{"compound": "SbSiSe3", "space_group": "R-3", "method": "r2SCAN+rVV10 and r2SCAN", "Raman shift of the strongest line [cm^-1]": 149, "percentage share of the strongest Raman line in the spectrum's area": 42, "scattering efficiency of the most intense Raman band [×10⁻⁹ per cm per sr]": 11000, "Raman scattering efficiency dS/dΩ summed over all modes [×10⁻⁹ per cm per sr]": 26000, "mean ε∞": 11.09}
{"compound": "GaBiO3", "space_group": "Pmc2_1", "method": "DFT-r2SCAN", "Raman shift of the strongest line [cm^-1]": 174, "percentage share of the strongest Raman line in the spectrum's area": 32, "scattering efficiency of the most intense Raman band [×10⁻⁹ per cm per sr]": 390, "Raman scattering efficiency dS/dΩ summed over all modes [×10⁻⁹ per cm per sr]": 1200, "mean ε∞": 5.15}
{"compound": "BiCa4AsO", "space_group": "I4mm", "method": "DFT-r2SCAN", "Raman shift of the strongest line [cm^-1]": 140, "percentage share of the strongest Raman line in the spectrum's area": 23, "scattering efficiency of the most intense Raman band [×10⁻⁹ per cm per sr]": 160, "Raman scattering efficiency dS/dΩ summed over all modes [×10⁻⁹ per cm per sr]": 670, "mean ε∞": 7.69}
{"compound": "chalcopyrite AgGaS2", "space_group": "I-42d", "method": "DFT-r2SCAN", "Raman shift of the strongest line [cm^-1]": 289, "percentage share of the strongest Raman line in the spectrum's area": 60, "scattering efficiency of the most intense Raman band [×10⁻⁹ per cm per sr]": 2400, "Raman scattering efficiency dS/dΩ summed over all modes [×10⁻⁹ per cm per sr]": 4000, "mean ε∞": 6.24, "measured": "electronic permittivity 5.7 (optical reflectivity)"}
{"compound": "MgP2", "space_group": "P4_32_12", "method": "DFT-r2SCAN", "Raman shift of the strongest line [cm^-1]": 147, "percentage share of the strongest Raman line in the spectrum's area": 18, "scattering efficiency of the most intense Raman band [×10⁻⁹ per cm per sr]": 450, "Raman scattering efficiency dS/dΩ summed over all modes [×10⁻⁹ per cm per sr]": 2500, "mean ε∞": 6.88}
{"compound": "BaGaAlO4", "space_group": "C2", "method": "DFT-r2SCAN", "Raman shift of the strongest line [cm^-1]": 450, "percentage share of the strongest Raman line in the spectrum's area": 26, "scattering efficiency of the most intense Raman band [×10⁻⁹ per cm per sr]": 43, "Raman scattering efficiency dS/dΩ summed over all modes [×10⁻⁹ per cm per sr]": 170, "mean ε∞": 3.03}
{"compound": "CdZn4Te5", "space_group": "P3m1", "method": "r2SCAN+rVV10 and r2SCAN", "Raman shift of the strongest line [cm^-1]": 135, "percentage share of the strongest Raman line in the spectrum's area": 14, "scattering efficiency of the most intense Raman band [×10⁻⁹ per cm per sr]": 39, "Raman scattering efficiency dS/dΩ summed over all modes [×10⁻⁹ per cm per sr]": 280, "mean ε∞": 7.62}
{"compound": "Pr3Si2O8Cl", "space_group": "C2/c", "method": "DFT-r2SCAN", "Raman shift of the strongest line [cm^-1]": 837, "percentage share of the strongest Raman line in the spectrum's area": 16, "scattering efficiency of the most intense Raman band [×10⁻⁹ per cm per sr]": 36, "Raman scattering efficiency dS/dΩ summed over all modes [×10⁻⁹ per cm per sr]": 220, "mean ε∞": 3.52}